First-principles data

When monoclinic CN3Ti8 (C2/m) is calculated with r2SCAN meta-GGA, the volume is 13 Å³/atom.

We ran r2SCAN meta-GGA on rhombohedral Li4Sc3Se8U (R-3m) and found that its volume is 22 Å³/atom.

We ran r²SCAN+rVV10 on monoclinic Br6FrNb (C2/c) and found that its volume is 33 Å³/atom.

We ran r²SCAN+rVV10 on triclinic C10H13NOS (P-1) and found that its volume is 9 Å³/atom.

When rutile O2Sn is calculated with TM, the volume is 12 Å³/atom. Experimentally, O2Sn (P42/mnm) has a volume of 11.92 Å³/atom (diffraction).

We ran r²SCAN+rVV10 on monoclinic C12H14N2O6S (C2/c) and found that its volume is 9 Å³/atom.

When monoclinic AcInO2Se (P21/m) is calculated with r2SCAN meta-GGA, the volume is 23 Å³/atom.

We ran r2SCAN meta-GGA on monoclinic N2OZr2 (Cm) and found that its volume is 12 Å³/atom.